2H-ScCuO2 (P63/mmc), at 7.5 GPa by HSEsol -> calculated lowest direct band-gap energy E_dir 3.663 eV [experimental value: ScCuO2 (3-layer polytype, R-3m) at ambient pressure: optical gap = 3.88 eV (powder, UV-vis absorption spectra)]